With rVV10, we obtain for WZrS2Se2 [P3m1, #156] a wavenumber of the lowest-lying optical phonon at the Brillouin zone centre (negative if imaginary) of 19.65 1/cm.
With r²SCAN+rVV10, we obtain for P21/c Ba3As14(011) on P-3m1 La2O2Se(0001) a work of interfacial separation of 0.284 J m⁻², a smallest cross-interface atomic separation of 2.68 Å and a dipole-induced potential shift at the interface of 0.299 eV.
With r²SCAN+rVV10, we obtain for Y4Sb2PS [P2/m] a C11 of 140 GPa, a C12 of 38.7 GPa, a C13 of 55.2 GPa, a C22 of 140 GPa, a C23 of 55.1 GPa and a C33 of 130 GPa.
Calculations on intermetallic Sc5Co4Ni [P4/mmm, #123] (+2.4% uniaxial strain along [100]) with PBEsol+SOC yield a calculated energy gap of 0.00 eV.
With r²SCAN+rVV10, we obtain for Ga4Te3 [Pnnm] an electron mass parallel to the a-axis of 0.16 m_e, a b-axis electron effective mass of 0.33 m_e and an electron mass parallel to the c-axis of 0.39 m_e.
With r²SCAN+U, we obtain for BiNiB3O7 [Aem2, #39] a ⟨μ_spin(Ni)⟩ including induced moments of 2 μB.
Calculations on intermetallic Sr2AgIn4Ga3 [P-4m2, #115] with DFT (r2SCAN) yield an occupation n_4d per Ag atom of 9.8, an occupied Ag 4d band centre relative to EF of -5.08 eV, an occupation n_5s per In atom of 1.1, an occupied In 5s band centre relative to EF of -5.87 eV, an occupation n_5p per In atom of 2.3 and an occupied In 5p band centre relative to EF of -3.05 eV.
With r²SCAN+U shifted to the HSE06 gap, we obtain for ScGeMoO6 [P42nm, #102] an ordinary-ray index of refraction at a wavelength of 589 nm of 2.46 and an index of refraction along c at a wavelength of 589 nm of 2.54.
With r²SCAN+rVV10, we obtain for SrCeAgSe2S [Cmcm, #63] an occupation n_4d per Ag atom of 9.7, an occupied Ag 4d band center relative to the valence band maximum of -4.94 eV, an occupation n_5d per Ce atom of 1.9, an occupation n_4f per Ce atom of 1.3, an occupied Ce 4f band center relative to the valence band maximum of -0.26 eV and an occupation n_4p per Se atom of 4.9.
With DFT (r2SCAN), we obtain for the intermetallic Zr5CuSn3(10-10) surface [P63/mcm, #193] (Sn-terminated, with Zr beneath) a surface relaxation Δz of the outer Sn atoms (relative to the slab center, outward positive) of 0.03 Å.
Calculations on Li2PbTeO6 [Pnn2, #34] with DFT (r2SCAN) yield an average Bader charge of Li of 0.91 e, an average Bader charge of Pb of 2.18 e, an average Bader charge of Te of 3.42 e and an average Bader charge of O of -1.24 e.
With hybrid DFT (HSE06), we obtain for the yttrium iridium sulfide Y5IrS4 [I4/mmm, #139] a calculated energy gap of 0.00 eV.
With G0W0+BSE, we obtain for the calcium magnesium aluminum nitride CaMg2Al2N4 [Cm, #8] a n at 589 nm including e–h interaction of 2.263.
Calculations on MnBrCl [C2/m, #12] with r²SCAN+U+rVV10 yield an energy above the hull (EAH) of 2 meV/atom and a ρ_calc of 3.78 g/cm³.
With r²SCAN+rVV10, we obtain for melt-quenched amorphous Ti0.83Bi0.17O1.92 (remark: a learned potential made the glass; this method failed its lab check; its conductivities tend to be low) a vibrational thermal conductivity at 600 K in the Allen–Feldman model of 1.23 W/m-K.
Calculations on V_W in Tb3WO6(BO3) [P63, #173] with r²SCAN with HSE06 band edges (remark: further charges may be stable; 4f levels left out) yield a (4+/3+) level's depth below the conduction band minimum of 4.32 eV, a (3+/0) level relative to the valence band maximum of 1.70 eV, a (3+/0) level's depth below the conduction band minimum of 3.16 eV, a (0/1-) level relative to the valence band maximum of 1.86 eV and a (0/1-) level's depth below the conduction band minimum of 3.00 eV.
With r²SCAN-L, we obtain for intermetallic Al2Cu [I4/mmm, #139] a density of states N(E) averaged over approximately EF ± 0.2 eV of 0.341 states/eV per atom, a mean Fermi velocity ⟨vF⟩ of 11.23 10⁵ m/s and an energy difference ΔE with respect to the I4/mcm phase of 48.28 meV/atom.
Calculations on Mg4NiRh [P2/m] with DFT (r2SCAN) yield a volume of 16.7 Å³/atom.
With DFT (r2SCAN), we obtain for La2ScIr4Si3 [P-4m2] a B0 of 160 GPa.
With hybrid DFT (HSE06), we obtain for intermetallic Ta3Mn8Mg [P3m1, #156] (on the lattice of Ta3Mn8Zn) a density of states N(E) averaged over approximately EF ± 0.4 eV of 0.425 states/eV per atom, a spin polarisation of the electronic states near the Fermi level of -3.79 % and a max. atomic spin moment ms of 2.777 μB.
With r²SCAN+rVV10, we obtain for C12H10Cl2N6S2Zn [C2/c, #15] an electric field gradient (EFG) Vzz at zinc nuclei of 1.49 ×10²¹ V/m², an EFG asymmetry parameter η at the Zn site of 0.70, an absolute value of eQV_zz/h at the zinc nucleus of 4.41 MHz, a highest Zn NQR frequency of 1.23 MHz, an electric field gradient (EFG) Vzz at sulfur nuclei of 20.0 ×10²¹ V/m² and an EFG asymmetry parameter η at the S site of 0.04.
Calculations on the strontium calcium titanium oxide Sr2CaTi3O9 [P4/mmm, #123] with DD-r²SCANH with spin-orbit coupling yield a calculated energy gap of 3.76 eV.
When HfPd (Cmcm) is measured, the formation enthalpy is -134.8 kJ/mol (high-temperature mixing calorimetry at 1400 K). Calculations on intermetallic HfPd [Cmcm, #63] with DFT (r2SCAN) yield an enthalpy of formation of -0.68 eV/atom.
With DFT (r2SCAN), we obtain for intermetallic FeNiGaAl [F-43m, #216] a ħω_p of 3.60 eV, an RMS Fermi velocity of 3.67 ×10⁵ m/s and a bulk resistivity × electron mean free path of 15.0 ×10⁻¹⁶ Ω m².
Calculations on monolayer PtSe2 on Zn(0001) with r²SCAN+rVV10 yield an unrelaxed work of separation W_sep of 0.572 J m⁻², an interfacial spacing of 2.931 Å, a contact work function of 4.283 eV and a shift of the vacuum level caused by the 2D overlayer of 0.405 eV.
Calculations on RbAuCl4 [C2/c] with r²SCAN+rVV10 yield an average on-site IFC (Rb) of 27 N/m, an average on-site IFC (Au) of 309 N/m and an average on-site IFC (Cl) of 93 N/m.
With r²SCAN+rVV10, we obtain for AgSi2Sb2As [Cc, #9] a calculated energy gap of 0.00 eV.
Calculations on copper zinc tin selenide (Cu2ZnSnSe4) [I-42m, #121] (-2.4% uniaxial strain along [110]) with vdW-DF-C09 yield a wavenumber of the lowest-lying optical phonon at the Brillouin zone centre (negative if imaginary) of 42.62 1/cm.
Calculations on K2SrNb6Cl18 [R-3] with DFT (r2SCAN) yield a B/G of 1.80, a longitudinal acoustic velocity of 3.48 km/s, a shear sound velocity of 1.97 km/s, an average sound velocity of 2.19 km/s, a Debye temperature TD of 224 K and a minimum lattice thermal conductivity of 0.49 W/m-K.
Calculations on the lead magnesium chloride Pb3MgCl8 [R-3m, #166] with r²SCAN+rVV10 yield an occupation n_6s per Pb atom of 2.0, an occupied Pb 6s band center relative to the valence band maximum of -5.88 eV, an occupation n_6p per Pb atom of 1.2, an occupation n_3p per Cl atom of 5.5 and an occupied Cl 3p band center relative to the valence band maximum of -1.89 eV.
Calculations on Sr2MnGe2O7 [P-421m] with r²SCAN+U yield an absolute value of eQV_zz/h at the manganese nucleus of 14.4 MHz, a highest Mn NQR frequency of 4.32 MHz, an electric field gradient (EFG) Vzz at germanium nuclei of 9.41 ×10²¹ V/m², an EFG asymmetry parameter η at the Ge site of 0.85, an absolute value of eQV_zz/h at the germanium nucleus of 44.6 MHz and a highest Ge NQR frequency of 6.97 MHz.
With DFT (r2SCAN), we obtain for intermetallic MoPdPt6 [P4/mmm, #123] an enthalpy of formation of -0.20 eV/atom.